We ran PBEsol on hexagonal zinc telluride (space group P6_3mc, #186) (at p = 4.5 GPa) and found that its θD from the mean sound velocity is 220.1 K. When ZnTe (F-43m) is measured, the Debye temperature is 225 K (from low-temperature elastic constants, on a single crystal). When B4 zinc oxide is calculated with r2SCAN+rVV10, the maximum electromechanical coupling coefficient k_t² is 8.8 %, the maximum longitudinal piezoelectric strain coefficient is 12.9 pC/N, the maximum longitudinal piezoelectric constant e33 is 1.34 C m⁻², the maximum e31,f is 1.40 C m⁻², the piezoelectric voltage coefficient g33 along the direction of its maximum is 117.7 mV m/N and the maximum energy harvesting figure of merit e31,f²/ε is 21.3 GPa. We ran PBEsol on orthorhombic PaO(IO4) (space group Pna2_1, #33) and found that its ε(0) is 40.0. When orthorhombic sodium magnesium hydride (space group Pnma, #62) is calculated with r2SCAN, the ΔEf is -0.30 eV per atom. As measured, it has a formation enthalpy of -145 kJ/mol, or -0.301 eV per atom (from hydrogen's equilibrium pressures). When trigonal Cs2TcF6 (space group P-3m1, #164) is calculated with r2SCAN, the largest atom-resolved magnetic moment is 1.73 μB, the saturation magnetisation μ_0M_s is 0.00 T and the E(lowest non-FM order) − E(FM) is -1 meV per magnetic atom. When orthorhombic Ba3FeO5 (space group Fmmm, #69) is calculated with r2SCAN+U (remark: the magnetic order is undecided), the magnetic moment per atom is 0.44 Bohr magnetons per atom. We ran r2SCAN on Sc2O2Se (space group P-3m1) and found that its magnetic moment per atom is 0.00 Bohr magnetons per atom. When orthorhombic NbFeAs (space group Pnma, #62) is calculated with PBE, the shear elastic modulus is 101 GPa and the Young's modulus is 262 GPa.